Formula & Symmetry & Functional & G [GPa] & Elastic modulus (E) [GPa] & experiment \\
\hline
MnAl2O4 spinel & Fd-3m & r2SCAN+rVV10 & 82 & 217 & shear modulus 88.7 GPa (single crystal, Brillouin scattering) \\